(110) Ag₂V₃ surface (space group I4/mmm, #139), 4.2 Å thick / BEEF-vdW / N(E) within ~0.2 eV of EF 1.091 states/eV per atom
Pa₃AcO₈ (space group R3̄m, #166) / DFT (r2SCAN) / average volume per atom 14.3 Å3/atom
a-Al₂₇.₇Si₁₄.₃O₃₃.₆N₂₄.₄ / r2SCAN+rVV10 (remark: a learned potential made the glass) / density 3.035 g/cm3 / Young's modulus (Y) 176.235 GPa / average number of nearest neighbors per cation 4.254 / bond length (mean) 1.799 angstrom / formation energy per atom -2.263 eV/atom
amorphous germanium-arsenic-tellurium (27 at.% Ge, 43 at.% As and 30 at.% Te) / DFT (r2SCAN) (remark: a learned potential made the glass) / static k value 18.781
SnSbF₅ (space group Pbcm, #57) / r2SCAN+rVV10 / in-plane electron effective mass 1.5 m0 / density-of-states mass of conduction electrons 1.5 m0 / CB effective density of states at 300 K 4.4e+19 cm⁻³ / CB1–CB2 separation 0.31 eV / mh* 3.8 m0 / hole effective mass parallel to the layers 3.2 m0
BaN₆ (space group P2₁/m, #11), substitutional S on the N site, Wyckoff position 2e at (0.78, 0.25, 0.58) / r2SCAN with HSE06 band edges (remark: further charges may be stable) / (+1/0) CTL above the VBM 2.08 eV / (+1/0) CTL below the CBM 3.02 eV / (0/-1) CTL above the VBM 2.72 eV / (0/-1) CTL below the CBM 2.37 eV
Fm-3m Ca(100) on Fm-3m BaO(100) / r2SCAN+rVV10 with HSE06 band edges (remark: this method failed a lab check: a barrier's change between two metals on one substrate) / φBn 0.0498 eV / φBp 3.18 eV
Ba₇NbB₆O₁₈ (space group R3̄, #148) / DFT (r2SCAN) (remark: without LO-TO splitting) / highest-frequency Γ mode without LO–TO splitting 1321 1/cm
InLaS₂ (space group R3m, #160) / r2SCAN+rVV10 / hole effective mass in the ab plane 0.60 m0 / hole effective mass along [001] 0.30 m0
UPdCsS₃ (space group Cmcm, #63) / r2SCAN+rVV10 / largest local spin moment inside an integration sphere 1.44 μB
MoCoCaSrO₆ (space group P4/n, #85) / GAM / net magnetic moment μ 0.30 μB/atom
Zn₂FeHf₆ (space group P6̄2m, #189) / DFT (r2SCAN) / normalized volume derivative of the magnetic moment, (V/M)(dM/dV) 5.15 / modulus of hydrostatic compression 110 GPa
FeCeRbS₃ (space group Cmcm, #63) / r2SCAN+rVV10 / magnetisation μ0M 0.22 T / Fermi-level spin polarization -100 %
substitutional Sn on the Ge site at the TiGe₂(010)/Ge(001) interface, sheet concentration of 1.24×10¹⁴ atoms/cm² / hybrid DFT (HSE06) (remark: the contact is strongly strained; an idealized interface; the same calculation in r2SCAN failed its lab check) / relative energy when substituting for Ge in the bulk-like region of Ge (main interface site = 0) 0.32 eV / energy at the substitutional site in the third Ge atomic layer relative to the main interface site 0.11 eV / ΔE (substituting for Ge in Ge atomic layer 2, relative to the main interface site) 0.00 eV / relative energy when substituting for Ge in the first Ge atomic layer (main interface site = 0) 0.00 eV / E(Ge site, bulk TiGe₂) − E(main interface site) 0.35 eV
GaTh₂ (space group I4/mcm, #140) / DFT (r2SCAN) / R at λ = 450 nm 75 % / R at λ = 550 nm 71 % / R at λ = 633 nm 70 % / R at λ = 650 nm 70 %
AlRu₃Ta₂ (space group P4/mmm, #123) / DFT (r2SCAN) / stiffness matrix element C11 341 GPa / stiffness matrix element C12 210 GPa / stiffness matrix element C13 191 GPa / stiffness matrix element C33 381 GPa / stiffness matrix element C44 108 GPa / stiffness matrix element C66 124 GPa
BiSrO₂Br (space group Cmcm, #63), Br-on-O antisite defect / hybrid DFT (HSE06) (remark: further charges may be stable) / (+1/-1) CTL above the VBM 3.00 eV / (+1/-1) CTL below the CBM 1.26 eV
In₂SbTe (space group P4/mmm, #123) / TM / average volume per atom 28.0 Å3/atom
Ca2GeS4 (space group Pnma) / r2SCAN+rVV10 / mean net atomic charge of Ca from Bader analysis 1.54 e / mean net atomic charge of Ge from Bader analysis 1.46 e / mean net atomic charge of S from Bader analysis -1.14 e
YK₂RbF₆ (space group P2₁/c, #14) / DFT (r2SCAN) / energy above the convex hull 28 meV atom⁻¹ / cohesive energy Ec 4.75 eV/atom / density 3.12 g/cm3
MgCu₂SiSe₂S₂ (space group Fmm2, #42), electrons as charge carriers / HSE06+SOC / S (900 K, doping 1e+18 cm⁻³) -475 μV/K / S (900 K, doping 1e+19 cm⁻³) -283 μV/K / S (900 K, doping 1e+20 cm⁻³) -146 μV/K
a-Si₃₀.₃Mg₄.₅O₆₅.₂ / r2SCAN+rVV10 (remark: a learned potential made the glass; the cells have voids) / density 2.27 g/cm3
ScRh₃(100) on a BiOCl(001) substrate / r2SCAN+rVV10 / closest atomic contact across the interface 2.44 angstrom
GaCo₄CuS₈ (space group F4̄3m, #216) / DFT (r2SCAN) (remark: signs depend on the cell's orientation) / nonlinear optical coefficient d14 27.6 pm/V
O3-type CrNaS₂, absolute temperature 300 K / DFT (r2SCAN) / κ_lat 9.5 W/(m K) / lattice thermal conductivity κ_pure of isotopically pure material 9.6 W/(m K) / lattice contribution to the thermal conductivity with 100 nm grains 7.5 W/(m K) / phonon thermal diffusivity Dph 4.6 mm²/s / constant-volume heat capacity 2.09 MJ/(m³ K) / heat-capacity-weighted phonon–phonon linewidth in per cent of frequency 1.0
Mo₂ZrO₈ (space group C2/c, #15) / DFT (r2SCAN) / energy above the convex hull 0.0 meV atom⁻¹ / cohesive energy Ec 6.14 eV/atom / density 4.75 g/cm3; vs lab value: density = 4.771 g/cm³ (monoclinic, powder, X-ray density, X-ray diffraction)
InPt₂Zn (space group Pmm2, #25), under biaxial strain of +1% in the (010) plane, other dimensions fixed / hybrid DFT (HSE06) / N(E) within ~0.2 eV of EF 0.228 states/eV per atom / ⟨vF⟩ 12.58 10⁵ m/s / strain-induced change in total energy 3.692 meV atom⁻¹ / mean in-plane stress σ∥ (positive = tensile) 3.611 GPa
Sn₂CaCs₂S₄ (space group C2/m, #12) / r2SCAN+SOC / SOC-induced valence-band spin splitting 0.00 meV / valence-band spin-splitting constant 0.00 eV Å / magnitude of the conduction-band spin splitting 0.00 meV / conduction-band spin-splitting constant α 0.00 eV Å
CuSbS₂ (space group C2/c, #15) / r2SCAN+rVV10 / energy above the convex hull 158 meV atom⁻¹ / cohesive energy Ec 3.44 eV/atom / density 4.05 g/cm3 / formation enthalpy with spin-orbit coupling -0.166 eV/atom; vs lab value: CuSbS2 (Pnma): formation enthalpy = -0.3288 eV/atom (powder, 298 K, EMF with a Cu+ solid electrolyte); CuSbS2 (chalcostibite, Pnma): density = 4.95 g/cm³
crystalline Ti₃WN₄ gate electrode on ZrO₂, with 4.5 O/nm² at the interface / r2SCAN with HSE06 band edges (remark: a learned potential made the glass; doubtful) / φBp 3.261 eV
MgTiNi2Sb2 (space group I-42d) / HSE06+SOC / undoped a-axis Seebeck coefficient at 300 K -101 μV/K / undoped a-axis Seebeck coefficient at 600 K -47 μV/K / undoped a-axis Seebeck coefficient at 900 K -3 μV/K / intrinsic c-axis thermopower at 300 K 798 μV/K / intrinsic c-axis thermopower at 600 K 353 μV/K / intrinsic c-axis thermopower at 900 K 241 μV/K
(010) BiCd₂O₆As surface (space group Cmc2₁, #36), terminated by 2 O, with OAs beneath / DFT (r2SCAN) / specific surface energy 0.52 J m⁻²